Computed values

| Formula | Space group | System | Method | Result | experimental value |
|---|---|---|---|---|---|
| body-centered tetragonal In | - | (001)-plane biaxial strain: +1% | PBEsol+SOC | density of states within about 0.2 eV of the Fermi level 0.444 states/eV per atom; mean Fermi velocity 14.90 10⁵ m/s | - |
| LiCa4Sb2N | I-4m2 | - | r²SCAN | density 3.72 g/cm³; energy above competing phases 56 meV/atom; cohesive energy 3.65 eV/atom | - |
| tetragonal MoTi2N3 | I4/mmm, No. 139 | - | r²SCAN | resistivity times mean free path, ρλ (in the basal plane) 5.106 10⁻¹⁶ Ω m²; resistivity times mean free path, ρλ (along c) 12.16 10⁻¹⁶ Ω m²; Poisson's ratio (Hill average) 0.304; longitudinal speed of sound in a polycrystal 8.667 km/s; transverse speed of sound in a polycrystal 4.598 km/s; elastic Debye temperature 717.7 K | - |
| BAsF6 | R-3 | - | r²SCAN | density 4.01 g/cm³; energy above competing phases 552 meV/atom; cohesive energy 3.87 eV/atom | - |
| CaRhAs | Pnma | - | r²SCAN | formation energy -0.98 eV/atom | - |
| tetragonal ordered LiMg0.4Cd0.6P | I-4m2, No. 119 | - | r²SCAN | formation energy -0.70 eV/atom | - |
| zinc-blende AlSb | - | +2.25% [111] uniaxial strain | GGA-PBEsol | volume 29.5 Å³/atom | unstrained AlSb (F-43m): volume 28.86 Å³/atom (diffraction) |
| orthorhombic MgCuAl | Cmcm, No. 63 | - | r²SCAN | density 4.09 g/cm³; energy above competing phases -14 meV/atom; cohesive energy 3.28 eV/atom; states at Fermi level 0.19 per eV per atom | - |
| rhombohedral TiW4C5 | R3m, No. 160 | - | r²SCAN | net magnetic moment 0.00 μB/atom | - |
| orthorhombic NaTlCrCl4 | Pmmm, No. 47 | - | r²SCAN | volume 31.8 Å³/atom | - |
| NbSiAs | P4/nmm | +2% biaxial strain in the (001) plane | GGA-PBEsol | density of states within about 0.2 eV of the Fermi level 0.254 states/eV per atom; Drude plasma energy (mean over directions) 2.172 eV; Drude plasma energy (in the basal plane) 2.110 eV; Drude plasma energy (along c) 2.291 eV; resistivity times mean free path, ρλ (mean over directions) 45.52 10⁻¹⁶ Ω m²; resistivity times mean free path, ρλ (in the basal plane) 46.47 10⁻¹⁶ Ω m² | - |
| CrNbO4 | Cmmm | - | r2SCAN+U | largest atomic moment 2.44 μB; magnetisation 0.00 T; lead of parallel spins over the best other order -7.6 meV per magnetic atom | - |
| monoclinic Ir3Te5Se | Cm, No. 8 | - | GGA-PBE | formation energy -0.30 eV/atom | - |
| hexagonal CaGaC3 | P6/mmm, No. 191 | - | r²SCAN | net magnetic moment 0.00 μB/atom | - |
| cubic Rb2Se | - | - | GGA-PBEsol | volume 42.0 Å³/atom | volume 42.97 Å³/atom (diffraction) |
| orthorhombic LaCoH5 | Immm, No. 71 | double counting: fixed, kelvin: 600 | PBEsol+DMFT at 600 K with a fixed double counting | magnetic ions' share of the states at the poorer edge of the gap by DMFT, taken as 0 if there is no gap or a wide band sets it 0.0 % | - |
| monoclinic LiSn | P2/m, No. 10 | - | PBEsol with the coupling to phonons | Sommerfeld coefficient γ 1.99 mJ/(mol K²) | - |
| VTeS | C2/m | - | r²SCAN | formation energy -0.79 eV/atom | - |
| Pt2Ge | I4/mmm | - | r²SCAN | width of the hyperbolic range of photon energy 0.00 eV; chroma C* 7; lightness L* 82; redness a* 0.00; yellowness b* 7; least plasma energy over polarisations 5.97 eV | - |
| trigonal WTa2 | P-3m1, No. 164 | - | r²SCAN | density of states within about 0.2 eV of the Fermi level 0.924 states/eV per atom; mean Fermi velocity 4.760 10⁵ m/s; Drude plasma energy (mean over directions) 6.816 eV; Drude plasma energy (in the basal plane) 6.947 eV; Drude plasma energy (along c) 6.547 eV; resistivity times mean free path, ρλ (mean over directions) 6.483 10⁻¹⁶ Ω m² | - |
| hexagonal ErCuSi | P63/mmc, No. 194 | - | r²SCAN | volume 17.9 Å³/atom | volume 17.96 Å³/atom (diffraction) |
| BeB2C2 | Cc | - | HSE06, on the structure from r2SCAN | electronic permittivity in HSE06 6.91 | - |
| α-Mg | - | - | PET-OMAD-S (machine-learned potential) | volume 22.4 Å³/atom | volume 23.79 Å³/atom (diffraction) |
| NaCdCoF6 | P321 | - | r²SCAN | largest spin moment on one atom 3.230 μB | - |